Simulation summary

[r²SCAN+rVV10] hexagonal cadmium chloride hydroxide (Cd(OH)Cl) (P63mc, no. 186): E_form = -1.3 eV/atom [expt.: formation enthalpy -1.29 eV/atom (298 K)]
[r²SCAN] cubic Pd2Pt6B (Fm-3m, no. 225): Pd 4d PDOS at E_F (states/eV/Pd atom) = 1.37, Pt 5d PDOS at E_F (states/eV/Pt atom) = 1.27, B 2p PDOS at E_F (states/eV/B atom) = 0.061
[r²SCAN] orthorhombic Zr3O3N2 (Cmcm, no. 63): mean Zr on-site force constant = 339 N/m, mean O on-site force constant = 189 N/m, mean N on-site force constant = 265 N/m
[r²SCAN with spin–orbit coupling] tetragonal Hg2SnSiP4 (I-4, no. 82) (remark: The undoped crystal's own electrons and holes change the coefficient by 10 μV/K or more up to 10¹⁸ per cm³ at 900 K, and the second set's often at heavier doping and lower temperature too. Those values hang on the gap, and on giving electrons and holes the same relaxation time. r2SCAN usually makes a gap too narrow. HSE06 gives these bands a gap of 1.17 eV): intrinsic thermopower at 600 K with a scattering rate proportional to the density of states = -613 uV/K, intrinsic thermopower at 900 K with a scattering rate proportional to the density of states = -387 uV/K
[GGA-PBEsol] tetragonal barium disulfide (BaS2) (I4/mcm, no. 140) (remark: without LO-TO splitting): highest-frequency Γ mode without LO–TO splitting = 474 cm⁻¹ [expt.: BaS2 (C2/c): highest zone-centre phonon 474 cm⁻¹ (nanostructure, Raman)]
[r²SCAN+rVV10] monoclinic Mg3TeSe2 (Cc, no. 9), (101) slab, top layer Mg, then MgTeSe2: averaged surface energy E_surf = 0.56 J/m^2, mean tensile surface stress averaged over in-plane directions = 0.2 N/m
[GGA-PBEsol] Na2LaInTe4 (P2/m): bulk modulus K = 29 GPa
[r²SCAN with spin–orbit coupling] hexagonal Ca3Ir(CN)3 (P63/m, no. 176) (remark: The undoped crystal's own electrons and holes change the coefficient by 10 μV/K or more up to 10¹⁸ per cm³ at 600 K and up to 10¹⁹ at 900 K, and the second set's often at heavier doping and lower temperature too. Those values, of which some even have their sign reversed, hang on the gap, and on giving electrons and holes the same relaxation time. r2SCAN usually makes a gap too narrow. HSE06 gives these bands a gap of 1.43 eV): intrinsic carrier concentration at 600 K = 3.4e+16 cm⁻³, intrinsic carrier concentration at 900 K = 1.3e+18 cm⁻³
[r²SCAN with HSE06 band edges] AgNO3 (R3c), Li on Ag's site, in equilibrium with the phases into which the crystal would decompose: formation energy (charge 0, Fermi level at VBM) = 0.19 eV
[EAM (force field)] W2Mo5 (I4/mmm): atomic volume = 16 Å3/atom
[r²SCAN] tetragonal Ta4Nb5W (P4/mmm, no. 123): Fermi-level density of states = 1.24 per eV per atom
[rev-vdW-DF2] RhSb3S8 (R-3m), sheet, 2 layers: cleavage energy = 0.3 J/m^2
[r²SCAN] tetragonal K2LiOCl (P4/mmm, no. 123): theoretical bandgap energy = 2.8 eV
[r²SCAN] orthorhombic Ti3CoIr2GaAl2 (Amm2, no. 38): Drude plasma energy ħΩ_p = 1.41 eV, rms band velocity at the Fermi level = 1.77 ×10⁵ m/s, interconnect figure of merit ρλ = 47.4 ×10⁻¹⁶ Ω m², min. plasma freq. = 1.32 eV, ħω_p (max) = 1.46 eV, ρλ product along the best axis = 44.6 ×10⁻¹⁶ Ω m²
[r²SCAN] tetragonal SrAu3Sn (I4mm, no. 107): wavelength of the reflectance dip = 600 nm, reflectivity at the dip = 66 %
[r²SCAN] Cu2ZnSiTe2S2 (C2): vibrational frequency with the highest IR intensity = 458 cm⁻¹, I_IR of the strongest band = 529 km/mol, total integrated IR intensity = 1942 km/mol, largest ω_LO among the polar modes = 477 cm⁻¹
[HSE] orthorhombic K3GaI6 (Cmc21, no. 36): theoretical smallest valence-to-conduction band separation at the same k-point = 2.90 eV, theoretical band-gap energy (incl. SOC) = 2.67 eV
[r²SCAN] monoclinic SrLa5N6 (C2/m, no. 12): bulk modulus K = 113 GPa
[r²SCAN] triclinic Mg2Ag5Ga4 (P-1, no. 2): ρλ figure of merit along the worst transport axis = 20.2 ×10⁻¹⁶ Ω m²
[r²SCAN+rVV10] monoclinic BaHf2SnS6 (P21/m, no. 11): G = 30 GPa, elastic modulus (E) = 71 GPa
[HSE] orthorhombic potassium manganate(VI) (K2MnO4) (Pnma, no. 62): magnitude of the largest Mn magnetic moment within atomic spheres = 0.81 μB
[HSE] trigonal Zn5Te4Se (P3m1, no. 156), (10-10) slab, top layer Zn5Te3Se2, then Zn5Te5, from the bulk band edges: conduction band minimum below the vacuum level = 4.0 eV
[r²SCAN+rVV10] trigonal InSb3F18 (P-3c1, no. 165): rms atomic displacement of indium per Cartesian direction at 298 K = 0.107 Å, rms atomic displacement of antimony per Cartesian direction at 298 K = 0.107 Å, rms atomic displacement of fluorine per Cartesian direction at 298 K = 0.141 Å
[r²SCAN] orthorhombic CaNiSi2 (Cmcm, no. 63), (001) slab, t_film = 3.9 Å: work function = 3.7 eV